Measured properties

- K2SO4 (Pnma, Z = 4, 100 K, diffraction): volume of the conventional unit cell (measured) 426.1 Å³
- Pb2OF2 (P42/nmc, Z = 4, diffraction): volume of the conventional unit cell (measured) 380.5 Å³
- PdSe2Cl6 (C2/c, 36 atoms per cell, diffraction): volume of the conventional unit cell (measured) 968.7 Å³
- BeS (zincblende (B3), F-43m, 8 atoms per cell): volume of the conventional unit cell (measured) 114.4 Å³
- Co4N (Pm-3m, Z = 1): volume of the conventional unit cell (measured) 52.23 Å³
- ZnCr2Se4 (spinel, Fd-3m, 56 atoms per cell): volume of the conventional unit cell (measured) 1157 Å³
- CaGeAu (Pnma, 36 atoms per cell, diffraction): volume of the conventional unit cell (measured) 747.4 Å³
- BaZn2B2O6 (P212121, Z = 4, diffraction): volume of the conventional unit cell (measured) 555.8 Å³